Simulation summary

We ran r2SCAN+rVV10 on FeCuI4 [I-42m] and found that its computed minimum direct energy gap is 0.71 eV.
We ran PBEsol on Ga2Au [Fm-3m] and found that its electrical resistivity at 300 K is 10 uOhm cm. Experimentally, it has a resistivity of 12.9 μΩ cm (293 K, quoted from Jan and Pearson).
When ordered CdS0.5Se0.5 [P4/mmm] (initially P4/mmm) is calculated with PBEsol, the computed energy band gap is 0.0 eV.
When cubic perovskite HgCsF3 [Pm-3m] (at p = 10 GPa) is calculated with PBEsol, the lowest q = 0 optical phonon frequency ν_opt (minus sign if imaginary) is -28.80 cm-1.
When LiAlTe2O6 [P3m1] is calculated with PBEsol, the E_f is -1.7 eV atom⁻¹.
We ran r2SCAN+rVV10 on BeCaPCl [P-3m1] and found that its volumetric mass density is 2.42 g cm⁻³, its energy above the convex hull of competing phases is 39 meV/atom and its E_coh per atom is 4.30 eV atom⁻¹.
When Li3RhSi [R3m] is calculated with r2SCAN+rVV10, the volumetric mass density is 3.78 g cm⁻³, the E_coh per atom is 3.54 eV atom⁻¹ and the N(EF) is 0.326 per eV per atom.
We ran VASP (PBEsol) on ZnSe with 7% ZnS, doped with 10^16.89 cm⁻³ N, grown at 1000 °C with anion share 0.31 and found that its log₁₀(p/cm⁻³) is 16.84 and its solute supersaturation Δμ is -0.305 eV.
We ran PW91 on NaAlSi [P4/nmm] and found that its computed energy band gap is 0.0 eV. In experiments on it, the band gap is 0 eV (a metal, no gap).
When Sn3MnTe4 [Pm-3m] is calculated with r2SCAN+rVV10, the atomic volume is 30 Å³/atom.
When AlNa2BS4 [C2] is calculated with r2SCAN+rVV10, the lowest optical phonon frequency at Γ is 82 cm-1, the wavenumber of the highest vibrational mode at the Brillouin zone center with TO–LO splitting is 667 cm-1 and the mean wavenumber of the polar vibrational modes is 114 cm-1.
When ordered Ba1.5Sr0.5S3 [Imm2] is calculated with r2SCAN, the mh* (harmonic average over directions) is 1.144 m0.
When ordered Ge0.5Si0.5O2 [I4_1md] is calculated with MACE-MPA-0+D3(BJ) (machine-learned potential), the atomic volume is 9 Å³/atom.
We ran HSE06 on NO2 [P2_1/m] and found that its computed minimum direct energy gap is 3.29 eV.
We ran r2SCAN on DyVO4 [I41/amd] and found that its volumetric mass density is 5.80 g cm⁻³ and its energy above the convex hull of competing phases is -203 meV/atom.
When Cd3Se2Br2 [P-4m2] is calculated with an optimally tuned hybrid (PBE-based, with a spin-orbit correction), the computed lowest direct band gap minus fundamental band gap from the optimally tuned hybrid is 0.00 eV.
When AgCuCl4 [P21/c] is calculated with rev-vdW-DF2, the atomic volume is 22 Å³/atom.
We ran r2SCAN on Ti2FeCo3Si2 [Pn-3m] and found that its volumetric mass density is 6.91 g cm⁻³, its energy above the convex hull of competing phases is 25 meV/atom, its E_coh per atom is 5.31 eV atom⁻¹ and its N(EF) is 0.30 per eV per atom.
When FeRh3 [P63/mmc] is calculated with r2SCAN, the E_f is -0.1 eV atom⁻¹.
We ran r2SCAN on Rb2O2 [Pnma] and found that its net spin moment is 0.0 μB/atom.
We ran r2SCAN on Ta2Si [I4/mcm] and found that its atomic volume is 16 Å³/atom.
When BiNb2S4 [R-3m] is calculated with anisotropic Eliashberg theory in PBEsol, the anisotropic Eliashberg Tc is 3.7 K.
When BiAu2Cs [I4_1/amd] is calculated with r2SCAN+rVV10, the volumetric mass density is 7.94 g cm⁻³, the E_coh per atom is 2.87 eV atom⁻¹ and the N(EF) is 0.139 per eV per atom.
When TiNiSi-type SnPdLa is calculated with r2SCAN, the volumetric mass density is 8.20 g cm⁻³, the energy above the convex hull of competing phases is 13 meV/atom, the E_coh per atom is 4.74 eV atom⁻¹ and the N(EF) is 0.80 per eV per atom.
We ran PBEsol on a neutral Sb-site vacancy (VSb) (next to 2 Al and 2 Ga) in Al2Ga2PSb3 [P-4m2] (32-atom simulation cell) (remark: doubtful) and found that its total magnetic moment per cell is 0.185 μ_B and its max. atomic spin moment ms is 0.012 μ_B.
When antifluorite Rb2Se is calculated with PBEsol0, the computed energy band gap is 3.2 eV.
We ran PET-OMAD-S (machine-learned potential) on Al3P2Sb [P3m1] and found that its atomic volume is 23 Å³/atom.
We ran HSE06 on In2YNa3O6 [C2/m] and found that its computed minimum direct energy gap is 4.27 eV, its volumetric mass density is 5.20 g cm⁻³ and its energy above the convex hull of competing phases is 21 meV/atom.
When wurtzite CdSe [P63mc] is calculated with PBE, the atomic volume is 30 Å³/atom. As measured, it has a volume of 28.05 Å³/atom (diffraction).
When β-brass (ZnCu) [Pm-3m] is calculated with PBEsol, the electrical resistivity at 300 K is 4 uOhm cm. When it is measured, the resistivity is 5 μΩ cm.
When a neutral Si-on-Zr antisite defect (SiZr) (8-fold site) in Zr2HfSiO8 [I-4] (24-atom simulation cell) is calculated with HSE06@PBE, the computed maximum bandgap in the neighbourhood of the Fermi energy is 5.264 eV and the computed electronic gap between occupied and empty levels is 5.264 eV.
When PdLuGe [Imm2] is calculated with r2SCAN, the volumetric mass density is 10.60 g cm⁻³, the energy above the convex hull of competing phases is -51 meV/atom, the E_coh per atom is 5.10 eV atom⁻¹ and the N(EF) is 0.33 per eV per atom.